Computed values

r2SCAN meta-GGA gives Gd3Al5O12 [Ia-3d] a number of electrons in occupied 5d states per Gd atom of 1.2, a centre of gravity of the occupied Gd 5d states with respect to the top of the valence band of -2.41 eV, a number of electrons in occupied 4f states per Gd atom of 7.1, a centre of gravity of the occupied Gd 4f states with respect to the top of the valence band of -1.76 eV, a number of electrons in occupied 3p states per Al atom of 0.7 and a centre of gravity of the occupied Al 3p states with respect to the top of the valence band of -3.18 eV.
Experiment gives Ce2O3 (P-3m1) an optical gap of 2.4 eV (at an unstated temperature, on a single crystal). G0W0@HSE06 gives Ce₂O₃ [P3̄m1] (at the r2SCAN+U geometry) a calculated energy band gap of 2.56 eV.
r2SCAN meta-GGA gives Ca₂Cu₂US₅ [C2/m] a NN Cu–S separation of 2.32 Å, a NN U–S separation of 2.70 Å and a NN Ca–S separation of 2.84 Å.
r2SCAN meta-GGA gives V₈Au [I4/mmm] a V/N of 13.7 A^3/atom.
HSE06 + spin-orbit coupling predicts that electrons in AgB4O6F [C2] has a thermopower at 900 K for a doping level of 1e+18 cm⁻³ of -588 uV/K, a thermopower at 900 K for a doping level of 1e+19 cm⁻³ of -391 uV/K, a thermopower at 900 K for a doping level of 1e+20 cm⁻³ of -202 uV/K and a thermopower at 900 K for a doping level of 1e+21 cm⁻³ of -59 uV/K.
r2SCAN meta-GGA gives Sr5In2Sn [I4/mcm] a net magnetization of 0.048 T and a P(EF) of 47 %.
r2SCAN meta-GGA gives a Rb₄La₂BiSbF₁₆(010) slab [P1] (a different cut) a surface formation energy of 0.35 J/m^2.
r2SCAN+rVV10 predicts that amorphous Sc46Al33La21 oxide (remark: a learned potential made the glass; this method failed its lab check; its conductivities tend to be low) has an Allen-Feldman thermal conductivity at 300 K of 1.02 W/mK and a thermal diffusivity at 300 K of 0.424 mm²/s.